Computed values

compound, symmetry, system, experimental value, method, result
WMo3Te2Se6, P-6m2, -, -, HSE, calculated Eg^dir 1.05 eV; calculated E_gap with SO coupling 0.86 eV; calculated SOC-corrected minimum direct gap 0.86 eV
Sr4PbTe5, I4/mmm, -, -, HSE, calculated Eg^dir 1.86 eV; calculated E_gap with SO coupling 1.16 eV; calculated SOC-corrected minimum direct gap 1.16 eV
ZrS4Cl6, P-1, -, -, HSE, calculated Eg^dir 2.21 eV; calculated E_gap with SO coupling 2.20 eV
C3H4N4, P-1, -, -, HSE, calculated Eg^dir 3.60 eV; calculated E_gap with SO coupling 3.53 eV
TlSc3Te5, C2/m, -, -, HSE, calculated Eg^dir 1.23 eV; calculated E_gap with SO coupling 0.78 eV; ρ_calc 5.52 g/cc; decomposition energy (negative if stable) 4 meV atom⁻¹
RbTlS4, P1, -, -, HSE, calculated Eg^dir 2.60 eV; calculated E_gap with SO coupling 2.26 eV; calculated SOC-corrected minimum direct gap 2.50 eV
ThO2, Fm-3m, on the r2SCAN structure, optical gap 6.0 eV (approximate value), HSE, calculated Eg^dir 6.21 eV
Zn2Sn2SbP3, C2, -, -, HSE, calculated Eg^dir 1.06 eV
KSrMoF6, P-31c, -, -, HSE, calculated Eg^dir 4.33 eV
K4Ta2S11, P-1, -, -, HSE, calculated Eg^dir 2.63 eV; calculated E_gap with SO coupling 2.60 eV; calculated SOC-corrected minimum direct gap 2.62 eV
ordered Cd0.25Zn0.75Se, P-43m, -, "Cd0.25Zn0.75Se (alloy, F-43m): band gap 2.46 eV (film, 15 K, photoluminescence)", r2SCAN+rVV10, calculated Eg^dir 1.58 eV
VSe2Br2, P-1, -, -, HSE, calculated Eg^dir 2.15 eV